{"formula": "GaInZr6", "sg": "No. 200", "xc": "DFT (r2SCAN)", "unscreened free-electron (Drude) plasma energy [eV]": 3.58, "lowest plasmon energy [eV]": 15.82, "plasmonic figure of merit −ε′/ε″ at 633 nm": 0.30, "fraction of incident sunlight absorbed by an opaque specimen [%]": 34, "visible transmittance T_vis at a film thickness of 10 nm [%]": 22, "mean imaginary part of the interband dielectric function from 800 to 2500 nm": 60}
{"formula": "BeLiSb", "sg": "No. 186", "case": "electron carriers", "xc": "HSE06 + SOC", "Seebeck coefficient at room temperature and a carrier concentration of 1e+18 cm⁻³ [uV/K]": -535, "Seebeck coefficient at room temperature and a carrier concentration of 1e+19 cm⁻³ [uV/K]": -338, "Seebeck coefficient at room temperature and a carrier concentration of 1e+20 cm⁻³ [uV/K]": -156, "Seebeck coefficient at room temperature and a carrier concentration of 1e+21 cm⁻³ [uV/K]": -52}
{"formula": "Zr4MgN5", "sg": "No. 71", "xc": "DFT (PBEsol)", "bulk modulus K [GPa]": 243}
{"formula": "Ir (100) grown on Si (100)", "xc": "r2SCAN+rVV10", "shortest nearest-neighbour distance across the interface [Å]": 2.34, "dipole-induced potential shift at the interface [eV]": 0.752}
{"formula": "Ti10NiSb5", "sg": "I422", "xc": "DFT (r2SCAN)", "lightness in the CIE L*a*b* color space": 72, "a* (CIELAB colour)": 2, "b* coordinate in CIELAB colour space": 2, "CIE 1976 a,b chroma": 3}
{"formula": "Y3Bi2S", "sg": "P-3m1", "xc": "DFT (PBEsol)", "elastic stiffness c33 [GPa]": 106.1, "elastic stiffness c44 [GPa]": 60.01, "Hill-averaged Poisson ratio": 0.264, "aggregate compressional wave velocity VP [km/s]": 4.048, "shear sound speed (polycrystalline) [km/s]": 2.292, "Debye temperature from elastic wave velocities [K]": 253.8}
{"formula": "C26H22MnN12", "sg": "No. 2", "xc": "r2SCAN+rVV10", "paramagnetic Curie–Weiss temperature [K]": -0.58}
{"formula": "CdAg2GeTe2Se2", "sg": "No. 5", "case": "holes in the valence band", "xc": "r2SCAN + SOC", "remark": "The undoped crystal's own electrons and holes change the coefficient by 10 μV/K or more up to 10¹⁹ per cm³ at 600 K and up to 10²⁰ at 900 K, and the second set's often at heavier doping and lower temperature too. Those values, of which some even have their sign reversed, hang on the gap, and on giving electrons and holes the same relaxation time. r2SCAN usually makes a gap too narrow. HSE06 gives these bands a gap of 0.67 eV", "maximum power factor per unit relaxation time (PF/τ) for Seebeck magnitudes ≥ 100 μV/K at room temperature [×10¹⁰ W/(m K² s)]": 7.4}
{"formula": "PdRb2CsF5", "sg": "No. 127", "xc": "DFT (r2SCAN)", "Cs 5p orbital occupancy per atom": 5.9, "occupied Cs 5p band centre relative to the VBM [eV]": -6.38, "Rb 4p orbital occupancy per atom": 6.0, "occupied Rb 4p band centre relative to the VBM [eV]": -8.38, "Pd 4d orbital occupancy per atom": 8.4, "occupied Pd 4d band centre relative to the VBM [eV]": -1.10}
{"formula": "wurtzite aluminium antimonide", "case": "-1.5% biaxial strain in the (0001) plane", "xc": "DFT (PBEsol)", "lowest optical phonon frequency at Γ (imaginary shown as negative) [cm-1]": 43.09, "average lattice thermal conductivity at room temperature [W/(m K)]": 30.52, "κL perpendicular to c at room temperature [W/(m K)]": 29.85, "c-axis lattice thermal conductivity at room temperature [W/(m K)]": 31.84, "lattice thermal conductivity (κxx + κyy + κzz)/3 at room temperature with one isotope per element [W/(m K)]": 31.08, "lab value": "AlSb (F-43m): thermal conductivity = 60 W/(m K) (298 K, undoped); unstrained AlSb (sphalerite, F-43m): thermal conductivity = 60 W/(m K) (300 K); unstrained AlSb (zincblende, F-43m): thermal conductivity = 0.56 W/(cm K) (300 K)"}
{"formula": "cobalt triantimonide skutterudite", "xc": "LAK", "elastic stiffness c33 [GPa]": 167, "elastic stiffness c44 [GPa]": 51.9, "elastic stiffness c66 [GPa]": 51.9}
{"formula": "silver pyrotungstate (Ag2W2O7)", "sg": "No. 2", "case": "C incorporated on the O sublattice, site 2i at 0.3 0.9 0.8, in equilibrium with the phases into which the crystal would decompose", "xc": "r2SCAN with HSE06 band edges", "formation energy with the Fermi level at midgap [eV]": 9.18}
{"formula": "Ir3Ta2MgSb3", "sg": "No. 9", "case": "Sb-site vacancy, site 4a at 0.24 0.08 0.76", "xc": "DD-RSH-CAM", "transition level ε(-/2-) measured from the VBM [eV]": 0.89, "transition level ε(-/2-) measured down from the CBM [eV]": 0.49, "transition level ε(2-/3-) measured from the VBM [eV]": 1.03, "transition level ε(2-/3-) measured down from the CBM [eV]": 0.35}
{"formula": "BeB2C2", "sg": "No. 59", "xc": "hybrid DFT (HSE06)", "theoretical Eg [eV]": 1.1}
{"formula": "Sr3CeS7", "sg": "Imm2", "xc": "r2SCAN+rVV10 shifted to the HSE06 gap", "refractive index at 589 nm for light polarized along a": 2.82, "nb(589 nm)": 3.06, "real part of the refractive index for E ∥ c at 589 nm": 2.99}
{"formula": "Pd6YAs4", "sg": "No. 187", "xc": "DFT (r2SCAN)", "formation enthalpy [eV atom⁻¹]": -0.6}
{"formula": "AmNaFr2I6", "sg": "No. 225", "xc": "r2SCAN+rVV10", "Am 6d orbital occupancy per atom": 2.1, "Am 5f orbital occupancy per atom": 6.4, "occupied Am 5f band centre relative to the VBM [eV]": -0.88, "I 5p orbital occupancy per atom": 5.4, "occupied I 5p band centre relative to the VBM [eV]": -1.54}
{"formula": "Ag2La (101)", "sg": "No. 74", "case": "terminated by 2 Ag over La", "xc": "DFT (r2SCAN)", "isotropic part of the surface stress tensor (positive for tension) [N/m]": 0.6}
{"formula": "ZrRu (100)/Tl2PtCl6 (100) contact", "xc": "r2SCAN+rVV10 with HSE06 band edges", "remark": "this method failed a lab check: a barrier's change between two metals on one substrate", "n-type Schottky barrier [eV]": 0.56, "p-type Schottky barrier [eV]": 2.00}
{"formula": "HfSrAs2", "sg": "No. 160", "xc": "r2SCAN+rVV10", "product of resistivity and electron mean free path along the least favourable axis [×10⁻¹⁶ Ω m²]": 183}
{"formula": "Ir5W4Ta", "sg": "No. 123", "xc": "DFT (r2SCAN)", "Im ε_inter at ħω = 0.5 eV": 18, "Im ε_inter at ħω = 0.75 eV": 15, "Im ε_inter at ħω = 1 eV": 16, "Im ε_inter at ħω = 1.25 eV": 19, "Im ε_inter at ħω = 1.5 eV": 22, "Im ε_inter at ħω = 2 eV": 28}
{"formula": "Bi2OS2", "sg": "No. 129", "xc": "hybrid DFT (HSE06)", "theoretical Eg [eV]": 1.3, "lab value": "optical gap = 0.99 eV (from a Tauc plot that assumes a direct transition, at an unstated temperature, by diffuse reflectance, on a powder)"}
{"formula": "zinc-blende magnesium selenide", "sg": "No. 216", "xc": "DD-RSH-CAM with spin-orbit coupling", "theoretical Eg [eV]": 4.5, "lab value": "band gap = 4.05 eV (zinc blende, 300 K)"}
{"formula": "CrIrBe4", "sg": "F-43m", "xc": "DFT (r2SCAN)", "reflectance at 450 nm [%]": 43, "reflectance at 550 nm [%]": 49, "reflectance at 633 nm [%]": 45, "reflectance at 650 nm [%]": 45}
{"formula": "Ru3NbSi4", "sg": "No. 146", "xc": "DFT (r2SCAN)", "theoretical density [g/cc]": 7.727, "mean nearest-neighbour distance [Å]": 2.400, "unit cell dimension a [Å]": 6.728, "c [Å]": 8.363, "mean distance d_avg of the 13 nearest atoms from the Nb site [Å]": 2.748}
{"formula": "SrPtCu4", "sg": "P-6m2", "xc": "DFT (r2SCAN)", "bulk modulus K [GPa]": 110}
{"formula": "Au2CuPt3", "sg": "No. 164", "xc": "DFT (r2SCAN)", "remark": "metallic, and in good metals electrons carry most of the heat", "bulk modulus divided by modulus of rigidity": 3.99, "vl [km/s]": 3.88, "shear-wave speed cs [km/s]": 1.68, "vm [km/s]": 1.90, "Debye temperature [K]": 227, "κ_min [W/(m K)]": 0.65}
{"formula": "CsBiO2", "sg": "C2/c", "case": "at 300 K", "xc": "DFT (r2SCAN)", "frequency at 50% cumulative lattice thermal conductivity for 100 nm grains [cm-1]": 36, "frequency at 90% cumulative lattice thermal conductivity for 100 nm grains [cm-1]": 321}
{"formula": "In2NiZr6", "sg": "No. 189", "xc": "DFT (r2SCAN)", "N(E) within ~0.2 eV of EF [states/eV per atom]": 1.184}
{"formula": "CoLaBaO4", "sg": "No. 8", "xc": "r2SCAN+U", "Co local moment [μ_B]": 2.07}
{"formula": "Zn2MgBa3", "sg": "No. 123", "xc": "DFT (r2SCAN)", "mean atoms-in-molecules (AIM) charge on Ba [e]": 0.99, "mean atoms-in-molecules (AIM) charge on Mg [e]": -0.75, "mean atoms-in-molecules (AIM) charge on Zn [e]": -1.11}
{"formula": "Co2MnFe3P6O24", "sg": "No. 146", "xc": "r2SCAN+U", "volume [Å³ per atom]": 12}